The ionization energy is 5.79 eV for indium (In), 7.34 eV for tin (Sn), 8.61 eV for antimony (Sb) and 9.01 eV for tellurium (Te).